First-principles data

Calculations on rhombohedral Ba3FeO4 (space group R-3c) with r²SCAN+U yield a mean atoms-in-molecules (AIM) charge on Ba of 1.51 e, a mean atoms-in-molecules (AIM) charge on Fe of 1.12 e and a mean atoms-in-molecules (AIM) charge on O of -1.41 e.
With HSE06+SOC, we obtain for rhombohedral NaCu3Te2 (space group R-3m) a carrier concentration n = p in the undoped material at 600 K of 5.1e+15 per cm³ and a carrier concentration n = p in the undoped material at 900 K of 1.7e+17 per cm³.
Calculations on MgNi3Al9 (space group C2/m) with r²SCAN yield an elastic stiffness C11 of 221 GPa, an elastic stiffness C12 of 61.9 GPa, an elastic stiffness C13 of 67.0 GPa, an elastic stiffness C22 of 210 GPa, an elastic stiffness C23 of 73.0 GPa and an elastic stiffness C33 of 222 GPa.
Calculations on orthorhombic YMgInS4 (space group Imma) with r²SCAN yield a main component Vzz of the EFG tensor at In of -3.93 ×10²¹ V/m², an In-site field-gradient asymmetry parameter of 0.75, a magnitude of e²qQ/h at the In site of 73.4 MHz and an In NQR frequency ν_NQR (highest line) of 11.7 MHz.
Calculations on orthorhombic K2CuMnCl5 (space group Cmc2_1) with r²SCAN+U+rVV10 yield a ΔHf of -1.7 eV/atom.
With r²SCAN+rVV10, we obtain for monoclinic Y3PdTe2 (space group C2/m) a dNN(Y–Pd) of 2.84 Å and a dNN(Y–Te) of 3.03 Å.
Calculations on orthorhombic Hf5Ge2Sb2 (space group Cmce) with r²SCAN yield a product of resistivity and electron mean free path along the least favourable axis of 51.1 ×10⁻¹⁶ Ω m².
With r²SCAN+U, we obtain for monoclinic Nd2CoPtO6 (space group P2_1/c) an average on-site force constant of Nd of 203 N/m, an average on-site force constant of Co of 181 N/m, an average on-site force constant of Pt of 642 N/m and an average on-site force constant of O of 183 N/m.
Calculations on monoclinic Ag4Sn (space group C2/m) (biaxial ε∥ = +3.6%, (100) plane) with r²SCAN yield a density of states within about 0.2 eV of the Fermi energy of 0.255 states/eV per atom and a mean in-plane stress (negative in compression) of 1.483 GPa.
When IrSn2 (Fm-3m) is measured, the volume is 21.22 Å³/atom (diffraction). Calculations on cubic IrSn2 (space group Fm-3m) with LDA yield a volume per atom of 21 Å³/atom.
With SOGGA11, we obtain for trigonal ordered GeS0.5Se1.5 (space group P-3m1) (remark: doubtful: the gap is so narrow that the bands may be crossed or inverted) a calculated electronic band gap of 0.0 eV.
With r²SCAN, we obtain for rhombohedral Na2Pb(SeO4)2 (space group R-3m) a ΔHf of -1.3 eV/atom.
Calculations on Mg5InAl (space group C2/c) with r²SCAN yield a 5s-projected local density of states at the Fermi level per eV per indium atom of 0.082, a 5p-projected local density of states at the Fermi level per eV per indium atom of 0.37 and a 3p-projected local density of states at the Fermi level per eV per aluminum atom of 0.40.
With r²SCAN+SOC, we obtain for a neutral Se-on-Hg antisite (site 3 of 3) in CdHg6ZnSe8 (space group P-42m) (32-atom cell, from the pure elements) (remark: doubtful: it includes the strain energy of another functional's geometry) a defect formation energy of 1.9 eV.
Calculations on monoclinic La3IrNSe (space group P2_1/m) with r²SCAN+rVV10 yield a σ_abs/V for a small spherical nanoparticle in water at λ = 400–700 nm of 8.0 μm²/μm³ and a σ_abs/V for a small spherical nanoparticle in water at λ = 700–1350 nm of 5.5 μm²/μm³.
With HSE06, we obtain for monoclinic NaAgSc2O4 (space group P2/m) a calculated direct gap Eg^dir of 4.57 eV.
Calculations on orthorhombic Hf3AuC (space group Cmcm) with r²SCAN yield a spectral reflectance R(λ) at 450 nm of 41 %, a spectral reflectance R(λ) at 550 nm of 50 %, a spectral reflectance R(λ) at 633 nm of 54 % and a spectral reflectance R(λ) at 650 nm of 54 %.
Calculations on InGa2Al2As5 (space group Imm2) with PBEsol yield an orientationally averaged effective hole mass (harmonic average) of 0.131 m_0, an arithmetic mean of the Voigt and Reuss shear moduli of 37.58 GPa, a Hill-averaged Young's modulus of 95.04 GPa, a Poisson's ratio from the Hill-averaged bulk and shear moduli of 0.264 and an empirical Vickers hardness estimate of 5.675 GPa.
With r²SCAN, we obtain for orthorhombic Zn3GaN3 (space group Pca2_1) a ΔHf of -0.2 eV/atom.
Calculations on monoclinic SrPt4As6 (space group C2/c) with r²SCAN+SOC (remark: The undoped crystal's own electrons and holes change the coefficient by 10 μV/K or more up to 10¹⁹ per cm³ at 600 K and up to 10²⁰ at 900 K, and the second set's often at heavier doping and lower temperature too. Those values, of which some even have their sign reversed, hang on the gap, and on giving electrons and holes the same relaxation time. r2SCAN usually makes a gap too narrow. HSE06 gives these bands a gap of 0.49 eV) yield an undoped Seebeck coefficient α at 300 K (scattering rate ∝ DOS) of -348 uV/K, an undoped Seebeck coefficient α at 600 K (scattering rate ∝ DOS) of -243 uV/K and an undoped Seebeck coefficient α at 900 K (scattering rate ∝ DOS) of -194 uV/K.
Calculations on orthorhombic C2H2N2O (space group Pnma) with rVV10 yield a volume per atom of 11 Å³/atom.
Calculations on Al on Mg's site in Mg2ZnP2 (space group P3m1) (site 1a at 0 0 0) with HSE06 yield a (+/0) charge transition level above the VBM of 1.65 eV and a (+/0) charge transition level below the CBM of 0.00 eV.
With r²SCAN, we obtain for hexagonal YbAgSi (space group P-62m) an unscreened free-carrier plasma energy ħω_p of 2.89 eV, a smallest principal Drude plasma energy ħω_p of 2.61 eV, a lowest volume plasmon energy Ep of 15.31 eV, a solar absorptivity of the opaque material of 51 %, a daylight transmittance of a 10 nm film of 32 % and a spectral extent of optical hyperbolicity of 0.00 eV.
Calculations on the neutral V_La defect in tetragonal La2Au4GaSi3 (space group P-4m2) (relative to the pure elements, supercell of 30 atoms) with optB86b-vdW (remark: doubtful: it includes the strain energy of another functional's geometry) yield a defect formation energy of 4.6 eV.